First-principles data

ordered AlP0.5As0.25Sb0.25 [P-42m, no. 111] was studied in PET-OMAD-S (machine-learned potential), where its minimum optical phonon frequency ω_min at the Γ point (imaginary modes negative) equals 76.88 cm-1, its isotropically averaged linear thermal expansion coefficient (TEC) at 300 K equals 3.984 ppm/K, its Grüneisen parameter at 300 K equals 0.529, its C_p at 300 K equals 43.50 J/(mol K) and its entropy at 298.15 K equals 53.00 J/(mol K).
orthorhombic CrB was studied in PET-OMAD-S (machine-learned potential), where its minimum optical phonon frequency ω_min at the Γ point (imaginary modes negative) equals 285.6 cm-1, its isotropically averaged linear thermal expansion coefficient (TEC) at 300 K equals 6.159 ppm/K, its Grüneisen parameter at 300 K equals 1.478, its C_p at 300 K equals 34.04 J/(mol K) and its entropy at 298.15 K equals 26.44 J/(mol K). Experimentally, CrB (Cmcm) has a linear thermal expansion coefficient of 12.3 10⁻⁶/K (CrB type), a heat capacity of 8.561 cal/(mol K) (298 K) and a standard entropy of 24.1 J/(mol K) (298 K).
NiAs-type MgSe was studied in PET-OMAD-S (machine-learned potential), where its minimum optical phonon frequency ω_min at the Γ point (imaginary modes negative) equals 123.6 cm-1, its isotropically averaged linear thermal expansion coefficient (TEC) at 300 K equals 17.00 ppm/K, its linear thermal expansion coefficient perpendicular to the c axis at 300 K equals 15.45 ppm/K, its α_c at 300 K equals 20.09 ppm/K, its Grüneisen parameter at 300 K equals 1.655 and its C_p at 300 K equals 48.12 J/(mol K). Experimentally, MgSe (rock salt, Fm-3m) has a heat capacity of 47.98 J/(mol K) (298 K).
Ga2Al2N3P [Cmm2, no. 35] was studied in PET-OMAD-S (machine-learned potential), where its minimum optical phonon frequency ω_min at the Γ point (imaginary modes negative) equals 142.8 cm-1, its isotropically averaged linear thermal expansion coefficient (TEC) at 300 K equals 4.538 ppm/K, its Grüneisen parameter at 300 K equals 0.850, its C_p at 300 K equals 148.32 J/(mol K) and its entropy at 298.15 K equals 135.76 J/(mol K).
Within PET-OMAD-S (machine-learned potential), RhPt3 [P4/mmm, no. 123] is found to have a minimum optical phonon frequency ω_min at the Γ point (imaginary modes negative) of 86.32 cm-1, an isotropically averaged linear thermal expansion coefficient (TEC) at 300 K of 8.135 ppm/K, a Grüneisen parameter at 300 K of 2.424, a C_p at 300 K of 97.68 J/(mol K) and an entropy at 298.15 K of 149.80 J/(mol K).
BeTe [P42/mnm] was studied in PBEsol, where its minimum optical phonon frequency ω_min at the Γ point (imaginary modes negative) equals 21.22 cm-1, its isotropically averaged linear thermal expansion coefficient (TEC) at 300 K equals 6.336 ppm/K, its Grüneisen parameter at 300 K equals 0.698, its C_p at 300 K equals 41.62 J/(mol K) and its entropy at 298.15 K equals 54.98 J/(mol K). In experiments on BeTe (F-43m), the linear thermal expansion coefficient is 7.66 10⁻⁶/K (300 K, handbook value).
Within r2SCAN, ordered Al0.5In0.5N [Pmn21, no. 31] is found to have a minimum optical phonon frequency ω_min at the Γ point (imaginary modes negative) of 106.0 cm-1, an isotropically averaged linear thermal expansion coefficient (TEC) at 300 K of 3.456 ppm/K, a Grüneisen parameter at 300 K of 0.768, a C_p at 300 K of 34.90 J/(mol K) and an entropy at 298.15 K of 32.18 J/(mol K).
Within r2SCAN, Ag2CO3 [P21/m, no. 11] is found to have a minimum optical phonon frequency ω_min at the Γ point (imaginary modes negative) of 16.70 cm-1, an isotropically averaged linear thermal expansion coefficient (TEC) at 300 K of 21.98 ppm/K, a Grüneisen parameter at 300 K of 1.355, a C_p at 300 K of 109.20 J/(mol K) and an entropy at 298.15 K of 161.70 J/(mol K). When it is measured, the heat capacity is 112.3 J/(mol K) (298.15 K, evaluated compilation) and the standard entropy is 167.36 J/(mol K) (298 K).
Ca2AuP [Fm-3m, no. 225] was studied in r2SCAN, where its minimum optical phonon frequency ω_min at the Γ point (imaginary modes negative) equals 85.06 cm-1, its isotropically averaged linear thermal expansion coefficient (TEC) at 300 K equals 17.36 ppm/K, its Grüneisen parameter at 300 K equals 1.757, its C_p at 300 K equals 98.24 J/(mol K) and its entropy at 298.15 K equals 158.48 J/(mol K).
Within PET-OMAD-S (machine-learned potential), SnSi2 [C2/m] is found to have a minimum optical phonon frequency ω_min at the Γ point (imaginary modes negative) of 63.13 cm-1, an isotropically averaged linear thermal expansion coefficient (TEC) at 300 K of 2.578 ppm/K, a Grüneisen parameter at 300 K of 0.344, a C_p at 300 K of 65.28 J/(mol K) and an entropy at 298.15 K of 86.79 J/(mol K).
TiSi4C5 [I-4] was studied in r2SCAN, where its minimum optical phonon frequency ω_min at the Γ point (imaginary modes negative) equals 297.8 cm-1, its isotropically averaged linear thermal expansion coefficient (TEC) at 300 K equals 2.434 ppm/K, its Grüneisen parameter at 300 K equals 0.701, its C_p at 300 K equals 144.9 J/(mol K) and its entropy at 298.15 K equals 97.38 J/(mol K).
Within r2SCAN, WC-type NbN (at 2.5 GPa) is found to have a minimum optical phonon frequency ω_min at the Γ point (imaginary modes negative) of 527.0 cm-1, an isotropically averaged linear thermal expansion coefficient (TEC) at 300 K of 4.073 ppm/K, a linear thermal expansion coefficient perpendicular to the c axis at 300 K of 4.247 ppm/K, an α_c at 300 K of 3.725 ppm/K, a Grüneisen parameter at 300 K of 1.495 and a C_p at 300 K of 36.50 J/(mol K). Experimentally, NbN (cubic, Fm-3m) at ambient pressure has a linear thermal expansion coefficient of 10.1 10⁻⁶/K (293 to 1273 K). Experimentally, NbN (fcc, Fm-3m) at ambient pressure has a linear thermal expansion coefficient of 10.1 10⁻⁶/K. Experimentally, NbN (phase not stated) at ambient pressure has a linear thermal expansion coefficient of 10.1 10⁻⁶/K (293 to 543 K) and a heat capacity of 38.99 J/(mol K) (298.15 K).
Within PBEsol, Al3AsSb2 [P3m1, no. 156] is found to have a minimum optical phonon frequency ω_min at the Γ point (imaginary modes negative) of 44.77 cm-1, an isotropically averaged linear thermal expansion coefficient (TEC) at 300 K of 3.708 ppm/K, a linear thermal expansion coefficient perpendicular to the c axis at 300 K of 3.920 ppm/K, an α_c at 300 K of 3.284 ppm/K, a Grüneisen parameter at 300 K of 0.467 and a C_p at 300 K of 135.84 J/(mol K).
α-MgH2 [P42/mnm] (at 1.5 GPa) was studied in r2SCAN, where its minimum optical phonon frequency ω_min at the Γ point (imaginary modes negative) equals 201.1 cm-1, its C_p at 300 K equals 33.81 J/(mol K) and its entropy at 298.15 K equals 29.331 J/(mol K). Measurements on MgH2 (P42/mnm) at ambient pressure find a heat capacity of 35.4 J/(mol K) (298.15 K, evaluated compilation) and a standard entropy of 31.1 J/(mol K) (single crystal, 298 K).
Within PBEsol, Mg3RhCd2 [P4/mmm, no. 123] is found to have a minimum optical phonon frequency ω_min at the Γ point (imaginary modes negative) of 69.48 cm-1, an isotropically averaged linear thermal expansion coefficient (TEC) at 300 K of 19.24 ppm/K, a Grüneisen parameter at 300 K of 1.792, a C_p at 300 K of 146.40 J/(mol K) and an entropy at 298.15 K of 215.28 J/(mol K).
Ca2SbI [R-3m, no. 166] was studied in r2SCAN, where its minimum optical phonon frequency ω_min at the Γ point (imaginary modes negative) equals 48.21 cm-1, its isotropically averaged linear thermal expansion coefficient (TEC) at 300 K equals 23.52 ppm/K, its linear thermal expansion coefficient perpendicular to the c axis at 300 K equals 19.99 ppm/K, its α_c at 300 K equals 30.58 ppm/K, its Grüneisen parameter at 300 K equals 1.665 and its C_p at 300 K equals 100.16 J/(mol K).